[r2SCAN+rVV10] TlI (space group I4/mmm): net magnetization = 0.00 μB per atom
[r²SCAN] Li₂Cd₃SiSb₄ (space group I4̄2m): calculated Kane energy at the minimum direct band gap = 11.51 eV, calculated absorption onset relative to the band gap = 0.13 eV
[GGA-PBEsol] beta-SiC, P = 2 GPa: G_H = 188.8 GPa, VRH Young's modulus = 444.7 GPa, second-order elastic constant C11 = 398.2 GPa, second-order elastic constant C12 = 145.5 GPa, second-order elastic constant C44 = 247.3 GPa [experiment: SiC (cubic, F-43m) at ambient pressure: C11 = 390 GPa, C12 = 142 GPa; SiC (zinc blende (3C, beta), F-43m) at ambient pressure: C44 = 256 GPa (quoted earlier experiment); SiC (β, F-43m) at ambient pressure: shear modulus = 186 GPa, Young's modulus = 420 GPa]
[optB86b-vdW] HgGaI₃Br (space group P1̄): volume per atom = 36.5 Å^3/atom